DFT results

With r²SCAN and r²SCAN+rVV10, we obtain for Sb6O5F8 (P1) (remark: signs depend on the cell's orientation) a Pockels coefficient r21 of 1.71 pm/V, a Pockels coefficient r13 of -1.39 pm/V, a Pockels coefficient r53 of -1.21 pm/V, a Pockels coefficient r31 of -1.08 pm/V, a Pockels coefficient r62 of -0.69 pm/V and a Pockels coefficient r63 of -0.27 pm/V.
Calculations on Pd2AgAu (I4/mmm) with DFT (r2SCAN) yield a N(EF) of 0.43 per eV per atom.
With DFT (r2SCAN), we obtain for Zn2Au3Cu4 (P-1) a bulk modulus of 147 GPa.
Experimentally, Cu3(PO4)2 (P-1) has a volume of 10.82 Å³/atom (diffraction). Calculations on Cu3(PO4)2 (P21/c) with r²SCAN+U yield a cell volume per atom of 10.5 Å³/atom.
Calculations on SnBa3O (Imma) with r²SCAN+rVV10 yield an EFG Vzz (Sn) of -0.12 ×10²¹ V/m², a Sn quadrupolar asymmetry parameter ηQ of 0.76 and an EFG Vzz (O) of -0.02 ×10²¹ V/m².
With DFT (r2SCAN), we obtain for IrNiCoFe (Pmmm) a D(EF) with spin-orbit interaction of 0.80 per eV per atom and a SOC-corrected cohesive energy of 5.13 eV atom⁻¹.
With PET-OMAD-S (machine-learned potential), we obtain for In2Rh4NbTa3 (Amm2) (biaxial ε∥ = +1.6%, (010) plane) a lowest optical phonon frequency at Γ (imaginary shown as negative) of 79.26 1/cm.
With r²SCAN+rVV10, we obtain for the HfO2 (100) (polar orthorhombic hafnia structure)–Cu (001) interface (remark: this method failed a lab check: a work of adhesion's change between two substrates) an interface separation energy of 1.13 J m⁻², a Wad (capped at 2γ_metal) of 1.13 J m⁻² and a Young's contact angle of 116 deg.
With DFT (r2SCAN), we obtain for BiLaO2Se (P2_1/m) (evaluated at temperature T = 600 K) a grain-interior phonon thermal conductivity parallel to a at 100 nm grain size of 0.76 W m⁻¹ K⁻¹, a b-axis κph within one 100 nm crystallite of 1.9 W m⁻¹ K⁻¹ and a lattice thermal conductivity along the c axis within a single 100 nm grain of 1.4 W m⁻¹ K⁻¹.
Calculations on a Mg-on-Ta antisite (Mg_{Ta}) in corundum-type Ta2Mg4O9 (P-3c1) with r²SCAN with HSE06 band edges (remark: further charges may be stable) yield a number of unpaired electrons in the +2 charge state of 3, a number of unpaired electrons in the +1 charge state of 0.00, a number of unpaired electrons in the -2 charge state of 1 and a number of unpaired electrons in the -3 charge state of 0.00.
With DFT (r2SCAN), we obtain for HfCe2Ca3N6 (C2/m) an electron mass 7° off the ab-plane normal of 4.5 m_e, an effective electron mass at 7° to the a direction of 14 m_e and a b-axis electron effective mass of 17 m_e.
Calculations on V4CrMnO12 (P1) with r²SCAN+U yield an elastic constant C44 of 27.9 GPa, an elastic constant C55 of 33.9 GPa, an elastic constant C66 of 33.0 GPa, an elastic constant C14 of 0.0 GPa, an elastic constant C15 of -1.4 GPa and an elastic constant C16 of 4.0 GPa.